crystal  space group  functional  result  measured
C₇H₄N₂O₂Se  No. 4  r2SCAN+rVV10  selenium electric field gradient (Vzz) -60.5 ×10²¹ V/m²; asymmetry parameter of the electric field gradient at Se 0.76  -
C₁₅H₁₈ClF₂NO  No. 5  HSE06  calculated band gap Eg 5.04 eV  -
beta-LiAsSe₂  -  r2SCAN  specific heat capacity at constant volume cV (T = 298 K) 0.394 J/g·K  -
1T-chromium ditelluride  -  r2SCAN  magnetization M 0.86 μB per atom  saturation moment per atom = 0.5667 μB